B1 AgBr by GGA-PBEsol => orientationally averaged electronic relative permittivity εr,∞ 6.522, directionally averaged long-wavelength refractive index 2.554, ne − no 0.000 [experiment: electronic permittivity = 4.5, refractive index = 2.2 (mid-IR optics)]
Mg₄BeSi₅F₃₀ (P1̄) by r²SCAN => total magnetic moment per atom 0.00 μB/atom
SiO2 (R-3c), compare: structure by GGA-PBEsol => GGA-PBEsol atomic volume 11.79 Å³ per atom, formation energy calculated with the PBEsol functional -2.812 eV/atom [experiment: SiO2 (P3221): volume = 12.56 Å³/atom (diffraction); SiO2 (α): formation enthalpy = -910.7 kJ/mol, or -3.146 eV/atom (single crystal, 298.15 K, calorimetry)]
PtMn intermetallic (Pm3̄m), on the lattice of NiMn by HSE06 (remark: without LO-TO splitting) => maximum zone-center phonon frequency (no LO-TO splitting) 290 cm⁻¹
Ba₂TiVS₆ (barium titanium vanadium sulfide) (C2/m) by r²SCAN => hull distance 55 meV per atom, E_coh 4.87 eV/atom, ρ_calc 4.14 g/cc
YCuSe₂ (yttrium copper selenide) (Pnma) by r²SCAN => electron effective mass mn* (density of states) 2.1 m_e, effective density of states for electrons at room temperature 7.9e+19 per cm³, CB1–CB2 separation 0.00 eV, hole effective mass 0.89 m_e, hole DOS effective mass 0.90 m_e, valence band effective density of states Nv at room temperature 2.2e+19 per cm³
KYFeCl6 (C2) by r2SCAN+U+rVV10 => electron band mass 9.00 m_e
Rb4AgAuBi2 (C2/m) by r2SCAN+rVV10 shifted to the HSE06 gap => refractive index n (λ → ∞) 2.80, electronic dielectric constant 7.85, n at 589 nm 4.33, birefringence in the long-wavelength limit 0.666, 589 nm birefringence 1.518, direct absorption edge (α = 1 μm⁻¹) 2.02 eV